Calculated properties

Task: estimate the HSE06@PBE result for ZB GaAs (under biaxial strain of +3% in the (111) plane) (remark: doubtful: the step to a band edge, which was taken from another method's bands, may not hold here).
Answer: calculated bandgap energy 0.00 eV
Experiment gives unstrained GaAs (zincblende, F-43m) a band gap of 1.42 eV (297 K, earlier measurement quoted from literature).

Task: estimate the HSE06 result for monoclinic KNaTi₂O₅ (Cm).
Answer: calculated bandgap energy 5.11 eV

Task: estimate the HSE06 result for 3R-CuGaO₂.
Answer: calculated bandgap energy 2.43 eV
As measured, it has a band gap of 2.55 eV (powder, optical absorption).

Task: estimate the PBE0 result for Li2ZnTiH8 (P-1) (-1.5% uniaxial strain along [001]).
Answer: calculated bandgap energy 3.08 eV

Task: estimate the r²SCAN+rVV10 result for monoclinic HgSeO₂F (P2₁/c).
Answer: calculated bandgap energy 3.05 eV

Task: estimate the PBE0@PBE result for rhombohedral GeTe (under biaxial strain of +2% in the (0001) plane).
Answer: calculated bandgap energy 1.41 eV
Experiment gives unstrained GeTe (R3m) an optical gap of 0.5 eV.

Task: estimate the GW (G0W0@PBE) result for macedonite (PbTiO₃) (under biaxial strain of -1.6% in the (001) plane).
Answer: calculated bandgap energy 3.59 eV

Task: estimate the HSE06 result for tetragonal MgZnO₂ (P4/mmm) (under biaxial strain of +0.8% in the (110) plane).
Answer: calculated bandgap energy 3.39 eV
As measured, Mg0.5Zn0.5O (alloy) has a band gap of 4.5 eV (film, metastable solid solution).

Task: estimate the r2SCAN result for tetragonal Li₂BaGeO₄ (I4̄2m).
Answer: calculated bandgap energy 4.61 eV

Q: What does HSE06 give for monoclinic BiThO₃(IO₃) (P2₁/c)?
A: The calculated bandgap energy is 3.65 eV.

Task: estimate the HSE06 result for orthorhombic TlAlO₂ (Ima2).
Answer: calculated bandgap energy 3.67 eV

Task: estimate the r2SCAN result for cubic MnSbTe (P2₁3).
Answer: calculated bandgap energy 0.00 eV

Q: What does r2SCAN give for PbF4 (I4/mmm) (no spin)?
A: The calculated bandgap energy is 2.72 eV.

Q: What does evGW0 give for orthorhombic TeCl₄ (Fdd2)?
A: The calculated bandgap energy is 4.11 eV.

Q: What does PBE0@PBE give for tetragonal GaAl₂P₃ (I4̄m2) (remark: doubtful: the k-mesh, or the interpolation on it, may be too coarse)?
A: The calculated bandgap energy is 2.87 eV.

Task: estimate the HSE06 result for K2HgSn (Cmcm).
Answer: calculated bandgap energy 0.26 eV

Task: estimate the DD-r²SCANH with spin-orbit coupling result for KWB3O8 (P1).
Answer: calculated bandgap energy 6.38 eV

Task: estimate the DD-r²SCANH with spin-orbit coupling result for orthorhombic MgCoRhO₄ (Imma).
Answer: calculated bandgap energy 2.99 eV

Q: What does HSE06 give for Li2CaTa2O7 (I4/mmm)?
A: The calculated bandgap energy is 3.66 eV.

Task: estimate the r²SCAN+U result for Mn5O6 (C2/m).
Answer: calculated bandgap energy 0.83 eV

Task: estimate the HSE06 result for NaYP2O7 (P21).
Answer: calculated bandgap energy 7.27 eV

Q: What does GW (G0W0@PBE) give for rhombohedral CaCN₂ (R3̄m) (under biaxial strain of +1.6% in the (0001) plane)?
A: The calculated bandgap energy is 5.35 eV.

Task: estimate the r²SCAN+D4 result for GaTeCl (Pmn21).
Answer: calculated bandgap energy 2.59 eV

Task: estimate the r²SCAN+U result for orthorhombic BeMo₂O₄ (Ima2).
Answer: calculated bandgap energy 1.61 eV